r²SCAN+rVV10 gives Cl₅CsLaLi (#15) an electron density of states mass of 42 m_e, an effective density of conduction states at 300 K of 6.9e+21 per cm³, a distance to the next conduction band of 0.00 eV, a hole mass of 12 m_e, a hole density of states mass of 17 m_e and an effective density of valence states at 300 K of 1.7e+21 per cm³. PBEsol predicts that CaYS2 (P4/mmm) has a bulk modulus of 83 GPa. PBEsol gives C₃NP₂RhSr₃ (#6) a theoretical band gap of 0.2 eV. r2SCAN gives Co₇Pt (#225) an absorption of a small sphere in water (400 to 700 nm) of 13 μm²/μm³ and an absorption of a small sphere in water (700 to 1350 nm) of 3.4 μm²/μm³. r2SCAN predicts that IrNi₈Pt₂ (#2) has a states at the Fermi level of 0.99 per eV per atom. r²SCAN+rVV10 gives Bi₆In₂Sr₅ (#55) a bulk modulus of 33 GPa. r2SCAN predicts that CCoRu₂Y (#123) has a states at the Fermi level per eV per atom of its element (Y 4d) of 0.10, a states at the Fermi level per eV per atom of its element (Co 3d) of 0.52, a states at the Fermi level per eV per atom of its element (Ru 4d) of 0.59 and a states at the Fermi level per eV per atom of its element (C 2p) of 0.048. r²SCAN+rVV10 predicts that Bi₂CdK₂Sr (#26) has a distance to the next valence band of 0.00 eV. r²SCAN+rVV10 with HSE06 band edges predicts that Y-site Zr (Zr(Y)) in AgBaTe₃Y (#63) (Δμ at the growth limit of lowest defect ΔHf) (remark: further charges may be stable) has a formation energy with Fermi level in mid gap of 0.51 eV. r²SCAN+rVV10 shifted to the HSE06 gap predicts that Cl₅CuKTl₂ (#72) has a refractive index at 589 nm (along a) of 2.13, a refractive index at 589 nm (along b) of 1.62 and a refractive index at 589 nm (along c) of 1.29. r2SCAN predicts that the (011) surface of HfZr2NiIr2Ga3 (Amm2) (ending in half a plane of Ga over Ir and Zr) has a work function of 4.3 eV. r2SCAN gives AgSn₄Sr (#11) a states at the Fermi level of 0.40 per eV per atom. evGW0 predicts that KSbSe2 (P-1) (on the r2SCAN+rVV10 structure) has a theoretical least direct gap of 2.63 eV. r2SCAN predicts that Li₂MnN₂ (#72) has a bulk modulus of 91 GPa. As measured, TiO2 (rutile, P42/mnm) has a bulk modulus of 206 GPa. r2SCAN gives titanium dioxide (#60) a hydrostatic bulk modulus of 206 GPa. PET-OMAD-S (machine-learned potential) predicts that ReSTe (#216) (under uniaxial strain of -3% in the [110] direction) has an energy relative to the unstrained cell of 6.219 meV/atom and a uniaxial stress, positive in tension of -3.303 GPa. r2SCAN predicts that La2CuInS5 (Pnma) has a nearest neighbours (Cu–S) of 2.26 Å, a nearest neighbours (In–S) of 2.58 Å and a nearest neighbours (La–S) of 2.92 Å. PBEsol gives silver dicyanamide (#62) (under biaxial strain of +2% in the (001) plane, other dimensions fixed) a lowest optical phonon at the zone centre (negative if imaginary) of -32.78 cm⁻¹, a mean electronic relative permittivity of 3.541 and a long-wavelength refractive index (mean over directions) of 1.882. r²SCAN+rVV10 gives PaICl (C2/m) an electron effective mass of 4.30 m_e. r2SCAN predicts that LaYIrO6 (P-31c) has a field gradient Vzz (La) of -2.47 ×10²¹ V/m², a field gradient's asymmetry (La) of 0.02, a quadrupole coupling size (La) of 12.3 MHz, a highest NQR line (La) of 2.63 MHz, a field gradient Vzz (Y) of 6.93 ×10²¹ V/m² and a field gradient's asymmetry (Y) of 0.03. r2SCAN gives N₄Pa₃Se (#123) a theoretical whole band gap of the insulating spin of 1.90 eV. HSE06 predicts that AgCu₂Sn₄ (#166) has a lowest optical phonon at the zone centre (negative if imaginary) of 53.25 cm⁻¹. r2SCAN gives Ta4Nb3Co6 (R-3m) a states at the Fermi level per eV per atom of its element (Ta 5d) of 0.73, a states at the Fermi level per eV per atom of its element (Nb 4d) of 0.89 and a states at the Fermi level per eV per atom of its element (Co 3d) of 0.77. r2SCAN predicts that the (100) surface of LaCu2In (Fm-3m) (ending in half a plane of Cu over LaIn) has a tensile surface stress averaged over directions of 1.5 N/m. r²SCAN+U gives KNiO₉P₃ (#146) (calculated at 600 K) a frequency below which heat is carried in 100 nm grains (50%) of 77 cm-1 and a frequency below which heat is carried in 100 nm grains (90%) of 698 cm-1. r2SCAN predicts that As₂FeZr (#129) has a plasma frequency of 3.91 eV, a rms Fermi velocity of 4.63 ×10⁵ m/s, a resistivity times mean free path of 16.8 ×10⁻¹⁶ Ω m², a lowest plasma frequency of 1.50 eV, a highest plasma frequency of 4.67 eV and a resistivity times mean free path along best axis of 11.8 ×10⁻¹⁶ Ω m². r2SCAN predicts that Nb6PtGa (I4/mmm) has a mean Bader basin volume (Nb) of 16.4 Å³, a mean Bader basin volume (Pt) of 22.6 Å³ and a mean Bader basin volume (Ga) of 16.9 Å³. r2SCAN predicts that Ti2NiIrCu2Al2 (P-4m2) has a unscreened plasma energy of free electrons of 3.21 eV, a least unscreened plasma energy over polarisations of 3.08 eV, a lowest plasmon of 16.79 eV, a sunlight absorbed by an opaque piece of 48 %, a daylight through a 10 nm film of 26 % and a width of hyperbolic range of 0.00 eV. r2SCAN gives Fe₅Ni₆Pd (#65) a shear modulus of 77.6 GPa, a Young's modulus of 205 GPa, a Poisson ratio of 0.32, a density of 8.87 g/cm³, a hydrostatic bulk modulus of 187 GPa and a universal anisotropy index of 1.2. r2SCAN gives Cu₂S₄U (#74) a states at Fermi level with spin-orbit coupling of 0.48 per eV per atom. Experiment gives CsBr (Pm-3m) a highest zone-centre phonon of 76.39 cm⁻¹ (measured phonon dispersion). PET-OMAD, harmonic, on a structure that the potential relaxed and DFT didn't predicts that B2 cesium bromide (remark: without LO-TO splitting) has a highest zone-center phonon of 67 cm-1. GW (G0W0@r²SCAN) predicts that Ag₂O₄Y (#15) has a quasiparticle weight at valence top of 0.68 and a quasiparticle weight at conduction bottom of 0.69.